Calculated properties

Calculations on CsHSe (P2$_{1}$/m) with DFT-PBEsol yield a CBM effective mass of 0.34 m₀.
Calculations on Cd$_{2}$SO$_{6}$H$_{2}$ (C2/c) with r2SCAN + spin-orbit coupling yield a r2SCAN+SOC band gap of 3.37 eV.
With r2SCAN+rVV10, we obtain for K2 Se6 Sn2 Zn1 (P4/ncc) an average QTAIM atomic volume of K of 21.2 Å³, an average QTAIM atomic volume of Zn of 14.5 Å³, an average QTAIM atomic volume of Sn of 20.2 Å³ and an average QTAIM atomic volume of Se of 36.9 Å³.
With DFT (r2SCAN), we obtain for Zr2Pd3Au4 (C2/m) a L* value of 76, a color coordinate a* of 1, a b* value of -1 and a C*$_{ab}$ of 1.
With DFT (r2SCAN), we obtain for the (001) surface of YbPtGaAl (Pnma) a r2SCAN molecular adsorption energy of H$_{2}$ of -0.13 eV.
Calculations on the (1 0 3) surface plane of ZnMg$_{2}$Li$_{6}$Si$_{3}$Te$_{12}$ (I$\bar{4}$) with DFT (r2SCAN) yield a surface energy of 0.34 J m⁻².
Calculations on a F atom occupying an O lattice site in clinobarylite (Be$_{2}$BaSi$_{2}$O$_{7}$) (4b position, fractional coordinates 0.13, 0.73, 0.86) with hybrid DFT (HSE06) yield a transition level (1+/1-) above E$_{v}$ of 5.85 eV and a transition level (1+/1-) below E$_{c}$ of 1.79 eV.
With r2SCAN shifted to the HSE06 gap, we obtain for BaUO2(PO4)F (P21/c) a long-wavelength refractive index of 1.75, an electronic dielectric constant of 3.07, an index of refraction at 589 nm of 1.78, a Δn(λ → ∞) of 0.077, a double refraction for 589 nm light of 0.072 and a ν$_{d}$ of 36.
Calculations on AlCr$_{8}$Zr$_{3}$ (P1) with DFT (r2SCAN) yield an average QTAIM atomic volume of Zr of 16.0 Å³, an average QTAIM atomic volume of Cr of 16.4 Å³ and an average QTAIM atomic volume of Al of 17.4 Å³.
Calculations on TiHf$_{2}$S$_{5}$Se (Cm) (+4.5% strain applied along the [100] axis) with rVV10 yield a minimum optical phonon frequency ω$_{min}$ at the Γ point (imaginary modes negative) of -98.45 cm-1.
With DFT (r2SCAN), we obtain for ZnRh$_{5}$ (C2/m) an absorption cross section per unit volume of a small sphere in water from 400 to 700 nm of 9.5 μm²/μm³ and an absorption cross section per unit volume of a small sphere in water from 700 to 1350 nm of 1.7 μm²/μm³.
With DFT (r2SCAN), we obtain for C40 vanadium disilicide a cell volume per atom of 12.5 Å³ per atom. Measurements on VSi2 (P6422) find a volume of 12.82 Å³/atom (diffraction).
Calculations on Al$_{5}$Cu (Pmmm) with EAM (force field) yield a bulk modulus B$_{0}$ of 123 GPa.
Calculations on Zr8NiCu3 (P4/mmm) with DFT (r2SCAN) yield an unscreened plasma frequency of 3.60 eV, a root-mean-square Fermi velocity of 4.33 ×10⁵ m/s, a ρλ of 17.7 ×10⁻¹⁶ Ω m², a minimum unscreened plasma frequency of 3.07 eV, a highest plasma frequency ω$_{p}$ in any direction of 3.83 eV and a ρ$_{0λ}$ along the best axis of 14.6 ×10⁻¹⁶ Ω m².
With DFT (r2SCAN), we obtain for CuY$_{3}$O$_{5}$ (P2$_{1}$/m) a cell volume per atom of 15.2 Å³ per atom.
Calculations on BaP2 (P21/c) with hybrid DFT (HSE06) yield a calculated smallest direct band-gap energy E$_{g}$,dir of 1.12 eV and a calculated band gap in the presence of spin-orbit coupling of 1.12 eV.
With DFT (r2SCAN), we obtain for PdTaB (Cmcm) a 5d orbital population per Ta atom (occupied states) of 3.8, an E$_{F}$-referenced center of mass of the occupied Ta 5d partial DOS of -3.59 eV, a 4d orbital population per Pd atom (occupied states) of 9.2, an E$_{F}$-referenced center of mass of the occupied Pd 4d partial DOS of -3.61 eV, a 2p orbital population per B atom (occupied states) of 2.6 and an E$_{F}$-referenced center of mass of the occupied B 2p partial DOS of -5.23 eV.
Calculations on SnGa$_{4}$Se$_{7}$ (Pc) with rVV10 yield a formation energy of -0.54 eV/atom.
Calculations on SiGe7 (P-4m2) (-3% uniaxial strain along [001]) with DFT-PBEsol yield an E(ε) − E(0) of 5.870 meV atom⁻¹ and a uniaxial stress (tension positive) of -2.555 GPa.
With DFT (r2SCAN), we obtain for Al2Pt (I4/mcm) a ρ of 8.584 g/cc, a mean distance to the closest neighbouring atom of 2.624 angstrom, an a of 6.044 angstrom, a lattice parameter c of 5.275 angstrom and an average of the 10 shortest interatomic distances from the Pt site of 2.627 angstrom. When Al2Pt (Fm-3m) is measured, the density is 7.963 g/cm³ (X-ray).
Calculations on SbInF6 (R-3) with SCAN+rVV10 yield a cell volume per atom of 15.0 Å³ per atom.
With DFT (r2SCAN), we obtain for Zr$_{6}$C$_{3}$N$_{2}$ (C2/m) a largest phonon frequency in the Brillouin zone of 640 cm-1, a DOS-weighted average phonon frequency ω$_{av}$ of 346 cm-1, a Debye temperature from the mean phonon frequency of 664 K, a largest gap in the phonon spectrum of 131 cm-1, a vibrational zero-point energy of 64.3 meV atom⁻¹ and a gravimetric heat capacity at constant volume (298 K) of 0.350 J/g·K.
Calculations on AlCo$_{5}$Hf$_{2}$B$_{2}$ (P4/mbm) with DFT (r2SCAN) yield an abs(C$_{Q}$) for Al of 3.17 MHz, a highest Al NQR frequency of 0.950 MHz, a principal component of the electric field gradient at the boron site of -0.22 ×10²¹ V/m², a η of the EFG at B of 0.55, an abs(C$_{Q}$) for B of 0.219 MHz and a highest B NQR frequency of 0.115 MHz.
Calculations on TiAuS$_{2}$ (P6$_{3}$/mmc) with r2SCAN shifted to the HSE06 gap yield a long-wavelength refractive index of 4.32, an electronic dielectric constant of 18.7, an index of refraction at 589 nm of 2.81, a Δn(λ → ∞) of 0.147, a double refraction for 589 nm light of 1.288 and an absorption threshold for vertical transitions at α = 1 μm⁻¹ of 0.39 eV.